DFT results

HSE gives Ag_Si in a-Si42.86N57.14 (at.%) (mean over sites) (remark: this method missed its lab check in oxides; a learned potential made the glass) a vertical level above valence band (charge 0 to -1) of 1.82 eV, a vertical level below conduction band (charge 0 to -1) of 2.40 eV, a vertical level above valence band (charge -1 to -2) of 2.51 eV, a vertical level below conduction band (charge -1 to -2) of 1.76 eV, a vertical level above valence band (charge -2 to -3) of 3.21 eV and a vertical level below conduction band (charge -2 to -3) of 1.06 eV.
HSE predicts that Ce on Bi's site in Bi4V2O11 (Cm) (site 4b at 0 0.16 0) (remark: The perfect crystal gains by a distortion that a defect or a carrier set off in another calculation, so it is probably unstable at 0 K, and these numbers are for the undistorted form) has a transition level above valence band (+1/0) of 1.67 eV, a transition level below conduction band (+1/0) of 2.02 eV, a transition level above valence band (0/-1) of 2.87 eV and a transition level below conduction band (0/-1) of 0.82 eV.
r²SCAN gives monoclinic K5LiGe2O7 (P21/c, no. 14) an electron effective mass of 0.47 m_e.
r²SCAN gives orthorhombic La2Ag4Al5 intermetallic (Fmmm, no. 69) an electrons per atom (filled shells, Al 3p) of 2.4 and a band centre from the Fermi level (filled shells, Al 3p) of -3.08 eV.
r²SCAN gives Pd_Pt (4-fold site) in tetragonal Sr2Pt3AgSn4 intermetallic (P-4m2, no. 115) (1 in 12) a lattice constant a of 4.688 Å, a lattice constant c of 10.74 Å, a mean distance from the doped site to its 4 nearest neighbours of 2.752 Å and a change in volume per atom of 0.116 %.
r2SCAN+rVV10 gives tetragonal BeGeAs2 (110) (I-42d, no. 122) a surface ionization energy of 5.26 eV.
r2SCAN+rVV10 gives triclinic C7H5Cl2FN2O3 (P-1, no. 2) a field gradient Vzz (F) of 26.9 ×10²¹ V/m² and a field gradient's asymmetry (F) of 0.19.
r²SCAN gives orthorhombic Y3Zn intermetallic (Immm, no. 71) a bulk modulus of 48 GPa.
r²SCAN gives tetragonal plutonium tantalum oxide PuTa4O12 (I4/mmm, no. 139) an electron mass (in the ab plane) of 30 m_e and an electron mass (along c) of 32 m_e.
HSE gives monoclinic CaSn(AsO4)2 (11-2) (C2/m, no. 12) (top layer O, then O, from the bulk band edges) a surface electron affinity of 4.41 eV.
HSE06+BSE gives triclinic XeC2O4F2 (P-1, no. 2) (on the lattice of XeN2O4F2) a binding energy of the lowest direct exciton of 4.012 eV.
LDA gives Mg2AuRh (Fm-3m) a formation energy of -0.55 eV/atom.
Experimentally, Ca3WO6 (P21/c) has a = 5.54, b = 5.79 Å (powder XRD, on the paper's own axes). r2SCANh predicts that monoclinic tricalcium tungstate (Ca3WO6) (P21/c, no. 14) has a lattice constant a of 5.519 Å, a lattice constant b of 5.802 Å, a lattice constant c of 9.678 Å and a cell angle β of 124.48 degrees.
r²SCAN predicts that LiNbO3-type lithium tantalate (+2% uniaxial strain along [1-100], other dimensions held) (remark: doubtful) has a hole mass (harmonic mean over directions) of 2.180 m_e.
r²SCAN gives tetragonal scandium silicide Sc5Si3 (I4/mcm, no. 140) a magnetisation of 0.15 T and a spin polarisation at Fermi level of 31 %.
r²SCAN gives orthorhombic indium germanide In5Ge (Cmmm, no. 65) an interband ε2 (0.5 eV) of 151, an interband ε2 (0.75 eV) of 103, an interband ε2 (1 eV) of 74, an interband ε2 (1.25 eV) of 50, an interband ε2 (1.5 eV) of 42 and an interband ε2 (2 eV) of 19.
r²SCAN gives monoclinic NiPd3GeSb3 (Pm, no. 6) a volume of 18.9 Å³/atom.
r²SCAN predicts that trigonal magnesium zinc phosphide MgZn2P2 (P-3m1, no. 164) (at 300 K) has a frequency below which heat is carried in 100 nm grains (50%) of 76 cm-1 and a frequency below which heat is carried in 100 nm grains (90%) of 167 cm-1.
r²SCAN gives orthorhombic yttrium bismuth tantalum oxide YBi2TaO8 (Cmmm, no. 65) (remark: has imaginary modes) a most imaginary phonon frequency of -476 cm-1.
GGA-PBEsol gives monoclinic K2ThPbSeS3 (Pm, no. 6) a lowest optical phonon at the zone centre (negative if imaginary) of 45.90 cm⁻¹, a mean electronic relative permittivity of 5.803 and a long-wavelength refractive index (mean over directions) of 2.409.
HSE predicts that monoclinic MoB2O6 (C2, no. 5) has a volume of 14.0 Å³/atom.
r²SCAN predicts that KYb(CO3)2 (C2/c) has an electron mass (along b) of 16 m_e and an electron mass (at 9° from a) of 21 m_e.
PET-OMAD-S (machine-learned potential) predicts that hexagonal titanium lead carbide Ti4PbC3 (P63/mmc, no. 194) has a lowest optical phonon at the zone centre (negative if imaginary) of 39.45 cm⁻¹.
r2SCAN+rVV10 gives amorphous 21.2In2O3·37SnO2·15.8Ga2O3·26ZnO (remark: a learned potential made the glass; this method failed its lab check; its conductivities tend to be low) a Allen-Feldman thermal conductivity (100 K) of 0.451 W/(m K), a Allen-Feldman thermal conductivity (150 K) of 0.594 W/(m K), a Allen-Feldman thermal conductivity (200 K) of 0.692 W/(m K), a Allen-Feldman thermal conductivity (250 K) of 0.759 W/(m K), a Allen-Feldman thermal conductivity (400 K) of 0.864 W/(m K) and a Allen-Feldman thermal conductivity (500 K) of 0.895 W/(m K).
HSE predicts that monoclinic aluminum vanadium oxide Al2V4O9 (001) (C2/c, no. 15) (top layer V, then 3 O, from the bulk band edges) has a surface ionization energy of 4.65 eV.
r²SCAN gives cubic yttrium iridium germanide Y4Ir7Ge6 (Im-3m, no. 229) an interband ε2 (0.5 eV) of 31, an interband ε2 (0.75 eV) of 16, an interband ε2 (1 eV) of 5.6, an interband ε2 (1.25 eV) of 8.5, an interband ε2 (1.5 eV) of 11 and an interband ε2 (2 eV) of 17.
In the lab, BaCl2·2H2O (P21/c) shows a volume of 14.52 Å³/atom (diffraction). r²SCAN gives monoclinic BaCl2·2H2O (P21/c, no. 14) a volume of 14.5 Å³/atom.
r²SCAN predicts that Hf2Zr2Ta2O13 (C2/m) (temperature: 300) has a mean lattice thermal conductivity with one isotope of each element at 300 K by the Boltzmann equation in r2SCAN of 8.28 W/(m K), a share of the heat-carrying phonons' scattering that is by four-phonon collisions at 300 K by the Boltzmann equation in r2SCAN of 8.9 % and a free path beyond which half of the heat is carried at 300 K by the Boltzmann equation in r2SCAN of 17.9 nm.
r²SCAN predicts that Ag3O (P-31m) (remark: without LO-TO splitting) has a highest zone-center phonon of 350 cm-1.
r²SCAN gives rhombohedral Sc4Cu2AgGa intermetallic (R-3m, no. 166) a plasma frequency of 4.45 eV, a rms Fermi velocity of 4.53 ×10⁵ m/s, a resistivity times mean free path of 11.7 ×10⁻¹⁶ Ω m², a lowest plasma frequency of 4.23 eV, a highest plasma frequency of 4.56 eV and a resistivity times mean free path along best axis of 11.2 ×10⁻¹⁶ Ω m².
HSE gives monoclinic rhodium sulfide RhS4 (P21/c, no. 14) a calculated band gap of 0.00 eV.
r2SCAN+rVV10 gives monolayer ZrSe2 on Cu(111) a unrelaxed work of separation of 1.05 J/m², a spacing of 2.34 Å, a work function of the contact of 4.91 eV and a change of vacuum level on adding the sheet of 0.0660 eV.